Computed values

| Compound | Symmetry | System | lab value | Theory | Remark | Highest zone-center phonon frequency [cm-1] |
|---|---|---|---|---|---|---|
| LaLuCu2O4 | P-3m1, No. 164 | - | - | SevenNet-l3i5+D3(BJ) (machine-learned potential) | without LO-TO splitting | 736 |
| Pt2Al | Cmc21, No. 36 | cell parameters taken from Ni2Al | - | MACE-MPA-0 (machine-learned potential) | without LO-TO splitting | 525 |
| RuPt2AgAu4 | R-3m, No. 166 | - | - | MACE-MPA-0 (machine-learned potential) | without LO-TO splitting | 146 |
| beta-TaNO | - | -0.8% equibiaxial strain in (010) | unstrained TaNO (P21/c): highest zone-centre phonon 835 cm⁻¹ (powder, Raman at ambient conditions) | r2SCAN meta-GGA | without LO-TO splitting | 849 |
| ordered Sr0.75Ca0.25Se2 | P2, No. 3 | uniaxially strained by +2.4% along [001], zero transverse strain | - | HSE06 hybrid DFT | without LO-TO splitting | 262 |
| SnGe5S2Te4 | Cm | -1% uniaxial strain along [100] | - | PET-MAD-S 1.6 (machine-learned potential) | without LO-TO splitting | 219 |
| MnNi3S4 | P-43m, No. 215 | - | - | DFT (PBEsol) | without LO-TO splitting | 437 |
| FeRh2Sb | I4/mmm, No. 139 | - | - | r2SCAN meta-GGA | without LO-TO splitting | 215 |
| Zr2Sn | I4/mcm | - | - | PET-MAD-S 1.6 (machine-learned potential) | without LO-TO splitting | 243 |
| GeN3Cl | P21/m, No. 11 | - | - | r2SCAN meta-GGA | doubtful: it relaxed to a cell whose proportions differ from the given one's by over 8%; without LO-TO splitting | 2189 |
| BaAl2ZrO6 | R-3, No. 148 | - | - | SevenNet-l3i5+D3(BJ) (machine-learned potential) | without LO-TO splitting | 611 |
| Bi2GeO5 | Pnma, No. 62 | - | - | r2SCAN meta-GGA | without LO-TO splitting | 796 |
| BaSrAl4 | Imm2 | - | - | DFT (PBEsol) | without LO-TO splitting | 291 |
| FePt4Ni2Pd | Pm, No. 6 | - | - | SevenNet-0 (machine-learned potential) | without LO-TO splitting | 213 |
| (H3O)2ZrF6 | C2/c, No. 15 | - | - | r2SCAN+rVV10 | without LO-TO splitting | 3111 |
| Fe3Ni4 | Immm, No. 71 | - | - | r2SCAN meta-GGA | without LO-TO splitting | 291 |
| tetragonal yttrium dicarbide | - | - | - | r2SCAN meta-GGA | without LO-TO splitting | 1679 |
| CsLi2Cl3 | P-4m2, No. 115 | - | - | DFT-LDA | without LO-TO splitting | 413 |
| BaAgIrF6 | P312, No. 149 | - | - | r2SCAN meta-GGA | has imaginary modes; without LO-TO splitting | 539 |
| La6C2InSb | Fm-3m, No. 225 | - | - | MACE-MPA-0 (machine-learned potential) | without LO-TO splitting | 290 |
| La3BiSn4O14 | R-3m, No. 166 | - | - | r2SCAN meta-GGA | has imaginary modes; without LO-TO splitting | 694 |
| Sr3CaIr2O9 | P21/c, No. 14 | - | - | r2SCAN meta-GGA | without LO-TO splitting | 767 |
| ordered Cs0.5K0.5HI2 | I422, No. 97 | cell parameters taken from CsRbH2I4 | - | r2SCAN meta-GGA | without LO-TO splitting | 744 |
| In3Ga3As4Sb2 | P3m1, No. 156 | - | - | PET-MAD-S 1.6 (machine-learned potential) | without LO-TO splitting | 258 |